DFT results

DFT (PBEsol) predicts that Li2AuGa (F-43m) has an atomic volume of 14.5 A^3/atom. As measured, it has a volume of 14.81 Å³/atom (diffraction).
DFT (PBE) gives CaCN₂ (R3̄m, #166) (under 8 GPa) an atomic volume of 13.4 A^3/atom. As measured, CaCN2 (R-3m) at ambient pressure has a volume of 14.54 Å³/atom (diffraction).